DFT results

CsCl-type FeAl / r2SCAN+D4 / spin moment of Fe: 2.21 μB [measured: ordered moment = 0 μB (for Fe)]
CaGdON (P4/mmm, no. 123) / r2SCAN meta-GGA / mean electron mass: 0.10 electron masses